r2SCAN with HSE06 band edges predicts that interstitial Se in CdZn3Se4 [P-43m] (in the growth that favours it most) has a formation energy (E_F = E_g/2) of 2.03 eV.
DFT (r2SCAN) predicts that HfZr2InN [P4/mmm] has a calculated band gap of 0.00 eV.
DFT (r2SCAN) gives Zn2InSbO6 [R3] (at 600 K) a frequency at which the normalised accumulated lattice thermal conductivity reaches 50% of 63 1/cm and a frequency at which the normalised accumulated lattice thermal conductivity reaches 90% of 189 1/cm.
DFT (r2SCAN) gives Cu3FeS4 [I-42m] an average spin moment per Fe atom including induced moments of 3.04 μ_B.
In experiments on CeScSi (I4/mmm), the volume is 24.26 Å³/atom (diffraction). DFT (r2SCAN) predicts that CeScSi [I4/mmm] has a V/N of 24.7 A^3/atom.
HSEsol gives LaNi2As2 [I4/mmm] a lowest zone-centre optic mode frequency (negative when imaginary) of 47.67 1/cm.
In experiments on InN (P63mc), the Debye temperature is 660 K (calorimetric, fit over narrow temperature range, heat capacity Debye fit). DFT (r2SCAN) predicts that wurtzite indium nitride has a phonon band center of 333 1/cm, a Θ_D from the first moment of the phonon DOS of 639 K, a largest phonon band gap of 211 1/cm, a vibrational zero-point energy of 62.0 meV per atom and a specific isochoric heat capacity c_v at T = 298 K of 0.301 kJ/(kg K).
HISS gives Pd3Ag7 [P-1] an electronic density of states near the Fermi level (within about 0.4 eV) of 0.208 states/eV per atom.
DFT (r2SCAN) predicts that a neutral Ca vacancy in CaP3 [P-1] (Ca-rich) has an unrelaxed defect formation energy of 4.36 eV and a net magnetic moment change Δμ of 0.0 μ_B.
MACE-MPA-0 (machine-learned potential) gives Mg6ZrO8 [Fm-3m] a B_0 of 126 GPa.
DFT (r2SCAN) gives ZnInON [Pca2_1] a C11 of 202 GPa, a C12 of 119 GPa, a C13 of 92.3 GPa, a C22 of 217 GPa, a C23 of 101 GPa and a C33 of 198 GPa.
DFT (r2SCAN) predicts that Mg5PdAu6 [Immm] has an average atomic basin volume of magnesium from Bader analysis of 5.6 Å3, an average atomic basin volume of palladium from Bader analysis of 18.2 Å3 and an average atomic basin volume of gold from Bader analysis of 26.6 Å3.